At the DFT (r2SCAN) level, TlAcSe2 [P63/mmc] (remark: without LO-TO splitting) shows a highest-frequency Γ mode without LO–TO splitting of 169 cm-1.
At the DFT-PBE level, a two-dimensional crystal of WPCl (biaxial strain ε$_{∥}$ = +1%) (remark: without LO-TO splitting) shows a highest-frequency Γ mode without LO–TO splitting of 375 cm-1.
According to DFT-PBEsol, B2 AuZn [Pm-3m] (remark: without LO-TO splitting) has a highest-frequency Γ mode without LO–TO splitting of 143 cm-1.
According to DFT-PBE, L12 TiPd3 [Pm-3m] (remark: without LO-TO splitting) has a highest-frequency Γ mode without LO–TO splitting of 206 cm-1.
According to DFT (r2SCAN), rhombohedral Cs$_{2}$YAcS$_{4}$ [R$\bar{3}$m] (remark: without LO-TO splitting) has a highest-frequency Γ mode without LO–TO splitting of 277 cm-1.
At the DFT-PBEsol level, trigonal CaMg$_{2}$Bi$_{2}$ [P$\bar{3}$m1] (remark: without LO-TO splitting) shows a highest-frequency Γ mode without LO–TO splitting of 234 cm-1.
At the DFT (LDA) level, tetragonal Ta$_{2}$WRu [P4/mmm] (remark: without LO-TO splitting) shows a highest-frequency Γ mode without LO–TO splitting of 214 cm-1.
At the r²SCAN+rVV10 level, monoclinic PbHgBr$_{4}$ [C2/m] (remark: without LO-TO splitting) shows a highest-frequency Γ mode without LO–TO splitting of 139 cm-1.
At the DFT-PBEsol level, AlB2-type HfB$_{2}$ [P6/mmm] (at a pressure of 10 GPa) (remark: without LO-TO splitting) shows a highest-frequency Γ mode without LO–TO splitting of 858 cm-1.
According to PET-OMAD-S (machine-learned potential), L12 NbZn$_{3}$ (remark: without LO-TO splitting) has a highest-frequency Γ mode without LO–TO splitting of 247 cm-1.
According to DFT-PBEsol, beta-quartz BeF$_{2}$ (remark: without LO-TO splitting) has a highest-frequency Γ mode without LO–TO splitting of 875 cm-1.
According to DFT (r2SCAN), orthorhombic RbAuTe [Pmma] (remark: without LO-TO splitting) has a highest-frequency Γ mode without LO–TO splitting of 198 cm-1.
According to DFT-PBEsol, Be [P63/mmc] (remark: without LO-TO splitting) has a highest-frequency Γ mode without LO–TO splitting of 697 cm-1.
According to DFT-PBEsol, α-Sn (at a pressure of 6 GPa) (remark: without LO-TO splitting) has a highest-frequency Γ mode without LO–TO splitting of 212 cm-1. When Sn (diamond cubic (alpha-Sn), Fd-3m) is measured, the highest zone-centre phonon is 198 cm⁻¹ (film, 300 K, Raman spectroscopy).
At the DFT (r2SCAN) level, trigonal CaZn$_{2}$N$_{2}$ [P$\bar{3}$m1] (remark: without LO-TO splitting) shows a highest-frequency Γ mode without LO–TO splitting of 462 cm-1.
At the DFT (r2SCAN) level, tetragonal Na$_{2}$LiVS$_{4}$ [I$\bar{4}$2m] (remark: without LO-TO splitting) shows a highest-frequency Γ mode without LO–TO splitting of 466 cm-1.